chalcopyrite ZnGeSb₂ (space group I4̄2d) was studied in r²SCAN+rVV10, where its rms displacement along one axis at 298 K (Zn) equals 0.120 Å, its rms displacement along one axis at 298 K (Ge) equals 0.103 Å and its rms displacement along one axis at 298 K (Sb) equals 0.103 Å.
Hole-type charge carriers in AgBF₄ (silver tetrafluoroborate) (space group Pnma) was studied in HSE06 + spin-orbit coupling (remark: The holes are so heavy that they may hop rather than move in bands, which the calculation assumes), where its highest power factor over relaxation time (300 K) equals 6.9 ×10¹⁰ W/(m K² s), its highest power factor over relaxation time (600 K) equals 5.4 ×10¹⁰ W/(m K² s) and its highest power factor over relaxation time (900 K) equals 4.3 ×10¹⁰ W/(m K² s).
Within r2SCAN meta-GGA, B1 cerium nitride (at 600 K) is found to have a lattice thermal conductivity of 8.2 W/(m K), an isotopically pure lattice thermal conductivity of 8.2 W/(m K), a lattice thermal conductivity in 100 nm grains of 5.8 W/(m K), a lattice thermal diffusivity of 3.3 mm²/s, an isochoric heat capacity of 2.47 MJ/(m³ K) and a heat capacity weighted anharmonic linewidth percent of frequency of 3.3.
Na2WO4 (space group I-42m) was studied in r2SCAN meta-GGA (remark: without LO-TO splitting), where its highest zone-center phonon frequency equals 939 cm⁻¹. Experiment gives Na2WO4 (cubic spinel, Fd-3m) a highest zone-centre phonon of 930 cm⁻¹ (ceramic, Raman spectroscopy).
Cs2RbMgH5 (space group Immm) was studied in r2SCAN meta-GGA, where its energy above hull equals 34 meV/atom, its cohesive energy equals 2.00 eV/atom and its density equals 3.34 g/cm³.
Within r²SCAN with HSE06 band edges, copper at the magnesium position in MgCN₂ (magnesium cyanamide) (space group P6₃/mmc) is found to have an emission width at 300 K (electron capture at charge 0) of 0.67 eV.
Pb2ZnCoO6 (space group R3) was studied in r²SCAN+U, where its net magnetic moment equals 0.0 μB per atom.
Within r2SCAN meta-GGA, TiPdAs (titanium palladium arsenide) (space group Pnma) is found to have a states at the Fermi level per eV per atom of its element (Ti 3d) of 0.73, a states at the Fermi level per eV per atom of its element (Pd 4d) of 0.090, a states at the Fermi level per eV per atom of its element (As 4s) of 0.010 and a states at the Fermi level per eV per atom of its element (As 4p) of 0.047.
Within r2SCAN meta-GGA, Rb₄PbPa₃O₁₂ (rubidium lead protactinium oxide) (space group Im3̄m) is found to have an electrons per atom (filled shells, Rb 4p) of 5.9, a band centre from the Fermi level (filled shells, Rb 4p) of -8.69 eV, an electrons per atom (filled shells, Pb 6s) of 1.0, a band centre from the Fermi level (filled shells, Pb 6s) of -6.47 eV, an electrons per atom (filled shells, Pb 6p) of 0.9 and a band centre from the Fermi level (filled shells, Pb 6p) of -2.96 eV.
CuAu-I ordered In₀.₅Ga₀.₅As (space group P4̄m2) was studied in r²SCAN+rVV10, where its isochoric specific heat at 298 K equals 0.281 J/(g K).
calcite-type cobalt carbonate was studied in AM05, where its isotropic shear modulus equals 60.8 GPa, its isotropic Young's modulus equals 158 GPa, its isotropic Poisson's ratio equals 0.299, its elastic constant C11 equals 263 GPa, its elastic constant C12 equals 112 GPa and its elastic constant C13 equals 84.0 GPa.
Within r2SCAN meta-GGA, the Ti-Mo-Cu-Ni compound Ti₃MoCuNi (space group I4/mmm) (+1% biaxial strain in the (110) plane) is found to have a lowest optical phonon at the zone centre (negative if imaginary) of -50.74 cm⁻¹.
CsBePO₃F₂ (space group P2₁3) was studied in r2SCAN meta-GGA, where its formation energy equals -2.9 eV per atom.
ZnCrO(PO₄) (space group C2/c) was studied in r²SCAN+U, where its mean electron effective mass equals 2.50 electron masses.
NaAuNpTe₃ (sodium gold neptunium telluride) (space group Cmcm) was studied in r²SCAN+rVV10, where its calculated least direct gap equals 0.51 eV and its calculated band gap with spin-orbit coupling equals 0.46 eV.
the Pd-Ni-Sn compound Pd₂NiSn (space group P4/mmm) was studied in SevenNet-l3i5 (machine-learned potential), where its lowest optical phonon at the zone centre (negative if imaginary) equals 96.04 cm⁻¹.
the Y-Mn-Sn compound Y₃Mn₂Sn₇ (space group Cmmm) was studied in r2SCAN meta-GGA, where its states at the Fermi level per eV per atom of its element (Y 4d) equals 0.59, its states at the Fermi level per eV per atom of its element (Mn 3d) equals 0.89, its states at the Fermi level per eV per atom of its element (Sn 5s) equals 0.061 and its states at the Fermi level per eV per atom of its element (Sn 5p) equals 0.32.
Ce2Te7O17Br2 (space group P2/c) was studied in r2SCAN meta-GGA, where its field gradient Vzz (Ce) equals 14.2 ×10²¹ V/m², its field gradient's asymmetry (Ce) equals 0.58, its field gradient Vzz (Br) equals -6.94 ×10²¹ V/m², its field gradient's asymmetry (Br) equals 0.99, its quadrupole coupling size (Br) equals 51.8 MHz and its highest NQR line (Br) equals 29.9 MHz.
Within HSE06 hybrid DFT, interstitial H in Sr2ZnSbP (space group P21/m) is found to have a transition level above valence band (+1/-1) of 0.29 eV and a transition level below conduction band (+1/-1) of 0.71 eV.
MgO (magnesium oxide) (space group Ibam) (at 600 K) was studied in r2SCAN meta-GGA, where its median speed (heat carriers along the best direction) equals 4.8 km/s and its median lifetime (heat carriers along the best direction) equals 4.4 ps.
Within AMSET without the carriers' screening of phonons (r²SCAN's bands fitted to HSE06's, with spin-orbit coupling), Ag2InAlTe4 (space group I-4) (temperature: 600, bands: hse06, carriers: holes, doping: 19) is found to have a mobility of holes at 600 K by AMSET of 31 cm²/(V s), a mobility of holes at 600 K by AMSET along the second-best axis of 29 cm²/(V s), a share of polar phonons in the pure crystal's scattering of holes at 600 K of 92 %, a rate at which polar phonons scatter holes in the pure crystal at 600 K of 85.7 per ps, a mobility with 10¹⁹ holes per cm³ at 600 K by AMSET of 25 cm²/(V s) and a conductivity with 10¹⁹ holes per cm³ at 600 K by AMSET of 39 S/cm.
Within r²SCAN+U, at the ground state's structure, Sr₃La(BO₃)₃ (space group R3̄) is found to have an estimated depth of Ce³⁺'s 5d level below the conduction band of 0.61 eV.
Cs2RaZn3F12 (space group R-3m) was studied in HSE06 hybrid DFT, where its calculated band gap equals 0.0 eV.
Within HSE06 hybrid DFT, ZrCl₄ (zirconium tetrachloride) (space group P2/c) is found to have a calculated least direct gap of 4.79 eV.
La2PdPt3Al4 (space group P-4m2) was studied in r2SCAN meta-GGA, where its absorption of a small sphere in water (400 to 700 nm) equals 27 μm²/μm³ and its absorption of a small sphere in water (700 to 1350 nm) equals 5.7 μm²/μm³.
Within r²SCAN+rVV10, CuGaI2Br2 (space group P1) is found to have an electron density of states mass of 0.53 m_e, an effective density of conduction states at 300 K of 9.7e+18 per cm³, a distance to the next conduction band of 1.66 eV, a hole mass of 2.9 m_e, a hole density of states mass of 4.1 m_e and an effective density of valence states at 300 K of 2.1e+20 per cm³.
Na8GdGa4AlGe6O24(BH4)2 (space group P-4) was studied in HSE06 hybrid DFT, where its calculated least direct gap equals 5.52 eV.
Within r²SCAN+rVV10, Mg2SeS (space group P-4m2) is found to have a shear modulus of 19 GPa and a Young's modulus of 51 GPa.
the Ni-Rh-Pt compound NiRh₄Pt₇ (space group P3̄m1) was studied in r2SCAN meta-GGA, where its states at the Fermi level per eV per atom of its element (Ni 3d) equals 0.69, its states at the Fermi level per eV per atom of its element (Rh 4d) equals 1.84 and its states at the Fermi level per eV per atom of its element (Pt 5d) equals 1.16.
AgZn₂InTe₄ (silver zinc indium telluride) (space group I4̄2m) was studied in r²SCAN+rVV10 and r²SCAN, where its largest shear thickness coupling k2 equals 0.0 %, its largest clamped film e31f equals 0.01 C/m² and its largest harvesting figure equals 0 GPa.
the Sc-Ni compound Sc₃Ni (space group Pnma) was studied in r2SCAN meta-GGA, where its bulk modulus equals 69 GPa.
Within r²SCAN+U, Ga₂CrMoO₆ (gallium chromium molybdenum oxide) (space group C2/c) is found to have a net magnetic moment of 0.0 μB per atom.